Crystal  Symmetry  System  Method  Remark  Result  measured
TaRuSe4  Pmn21  -  r2SCAN+rVV10  -  average atomic basin volume of ruthenium from Bader analysis 14.7 Å^3; average atomic basin volume of tantalum from Bader analysis 12.8 Å^3; average atomic basin volume of selenium from Bader analysis 25.4 Å^3  -
monoclinic Y₄RhSn intermetallic  #15  -  r²SCAN  -  Vzz(Rh) 7.97 ×10²¹ V/m²; Rh-site field-gradient asymmetry parameter 0.40; Vzz(Sn) 14.0 ×10²¹ V/m²; Sn-site field-gradient asymmetry parameter 0.12  -
tetragonal VPd₆Bi intermetallic  #123  -  r²SCAN  -  distance between nearest palladium atoms 2.73 angstrom; shortest V–Pd distance 2.73 angstrom; shortest Pd–Bi distance 2.82 angstrom  -
orthorhombic C₄H₁₆Br₆N₂Sn  #58  Mössbauer signal from 119Sn nuclei  r2SCAN+rVV10  -  Sn Mössbauer isomer shift with respect to CaSnO₃ or SnO₂ 1.02 mm/s; quadrupole splitting ΔEQ of Sn 0.02 mm/s; Vzz(Sn) -0.24 ×10²¹ V/m²; Sn-site field-gradient asymmetry parameter 0.35  -
orthorhombic zirconium platinum carbide Zr₃PtC  #63  (011) surface plane  r2SCAN+rVV10  -  work function φ 3.75 eV  -
tetragonal Hf₂ZrRh intermetallic  #123  +1.6% [110] uniaxial strain  GGA-PBEsol  -  lowest optical phonon frequency at Γ (imaginary shown as negative) 78.99 cm⁻¹  -
orthorhombic yttrium germanide Y₂Ge  #46  -  r²SCAN  -  ΔEf -0.79 eV per atom  -
Ba5Nb2O10  Cmc21  (100) surface  r²SCAN  -  surface energy 0.67 J m⁻²  -
orthorhombic Ti₃Ag₂In₃ intermetallic  #71  -  r²SCAN  -  shortest Ag–In distance 2.87 angstrom; shortest Ti–Ag distance 2.91 angstrom; distance between nearest titanium atoms 2.92 angstrom; shortest Ti–In distance 2.96 angstrom  -
tetragonal Sc₉In₂Al intermetallic  #123  -  r²SCAN  -  maximum ρλ over the transport axes 29.9 ×10⁻¹⁶ Ω m²; transport spin polarization 28 %  -
hexagonal uranium palladium antimonide UPdSb  #194  -  r²SCAN  -  average atomic basin volume of uranium from Bader analysis 22.7 Å^3; average atomic basin volume of palladium from Bader analysis 21.6 Å^3; average atomic basin volume of antimony from Bader analysis 26.9 Å^3  -
trigonal magnesium cadmium oxide Mg₂CdO₃  #164  Fe_Mg  r2SCAN with HSE06 band edges  -  (3+/2+) triple donor level above the valence band 0.66 eV; (3+/2+) triple donor level below the conduction band 2.99 eV; (2+/+) double donor level above the valence band 0.88 eV; (2+/+) double donor level below the conduction band 2.76 eV; (+/0) donor level above the valence band 3.08 eV  -
triclinic ruthenium niobium oxide RuNbO₅  #2  -  r²SCAN  -  ΔEf -1.91 eV per atom  -
YCoAl2  Cmmm  -  r²SCAN  -  maximum ρλ over the transport axes 88.0 ×10⁻¹⁶ Ω m²  -
W₂C(111)/TiGe₂(111) junction  -  -  r2SCAN+rVV10  -  work of separation 3.57 J m⁻²; shortest nearest-neighbor distance across the interface 2.54 angstrom; ΔΦ (W₂C relative to TiGe₂) -0.02 eV  -
hexagonal HoB₂ (holmium diboride)  #191  -  r²SCAN  metallic, and in good metals electrons carry most of the heat  electronic thermal conductivity κe at 300 K estimated using the Wiedemann-Franz law 52 W/m-K; Pugh's ductility index (B/G) 1.06; speed of sound (longitudinal) 6.73 km s⁻¹; transverse acoustic velocity 4.35 km s⁻¹; average sound speed v_avg 4.78 km s⁻¹; Debye temp. 623 K; lower limit of lattice thermal conductivity 1.7 W/m-K  -
monoclinic O₈P₂PbTc  #12  -  r²SCAN  -  mean-field transition temperature TMF 68 K; asymptotic Curie temperature -77 K  -
monoclinic rubidium sodium silver arsenide RbNaAgAs  #11  -  HSE  -  calculated bandgap energy 1.37 eV  -
monoclinic calcium zinc silicide Ca₃Zn₄Si₂  #12  -  r²SCAN  -  Zn 3d orbital occupancy per atom 10; barycentre of the filled part of the Zn 3d band referenced to the Fermi energy -7.53 eV; Si 3p orbital occupancy per atom 4.3; barycentre of the filled part of the Si 3p band referenced to the Fermi energy -2.27 eV  -
monoclinic As₂BaO₈Zr  #12  -  r²SCAN  -  calculated bandgap energy 4.40 eV  -
tetragonal lanthanum manganese copper carbide LaMnCuC  #129  -  r²SCAN  -  bare intraband plasma frequency ħω_p 1.66 eV; lowest bare plasma energy over all polarisations 1.04 eV; lowest plasmon energy ħω_pl 11.35 eV; solar absorptance αs (opaque) 47 %; visible light transmittance of a 10 nm film 27 %; hyperbolic bandwidth 0.00 eV  -
Cs2SCl4Br2  I4/mmm  -  r²SCAN  -  crystal density 3.467 g/cm3; ⟨dNN⟩ 2.679 angstrom; unit-cell edge length a 7.524 angstrom; unit cell dimension c 10.14 angstrom; avg. NN distance at the S site (6 neighbors) 2.399 angstrom  -
Rb₂S(110)/ZnO(112̄0) junction, lattice match 2  -  -  r2SCAN+rVV10  -  work of separation 0.876 J m⁻²; shortest nearest-neighbor distance across the interface 2.26 angstrom; dipole-induced potential shift at the interface -1.42 eV  -
C4H6N4O7  P-1  -  r2SCAN+rVV10  -  mean atomic volume 9.1 A^3/atom  volume = 9.57 Å³/atom (100 K, diffraction)